Laboratory data

- Mo3Os (Pm-3n, 8 atoms per cell, diffraction): cell volume (measured) 122.7 Å³
- Co21B6Sb2 (Fm-3m, 116 atoms per cell, diffraction): cell volume (measured) 1189 Å³
- SiC (hexagonal, Mod. I, R3m, hexagonal axes, 30 atoms per cell): cell volume (measured) 314.8 Å³
- BaSi2 (P-3m1, 3 atoms per cell, polycrystal, powder XRD): cell volume (measured) 76.52 Å³
- BPO4 (tetragonal, I-4, 12 atoms per cell, hydrothermally grown): cell volume (measured) 125.2 Å³
- UPSe (P4/nmm, Z = 2, diffraction): cell volume (measured) 127.8 Å³
- KRb2InF6 (Fm-3m, 40 atoms per cell, 298 K, X-ray powder diffraction): cell volume (measured) 751.3 Å³
- ZrAl3 (DO23, I4/mmm, 16 atoms per cell): cell volume (measured) 279.9 Å³
- ErCr4Al8 (CeMn4Al8 type, I4/mmm, Z = 2): cell volume (measured) 405.9 Å³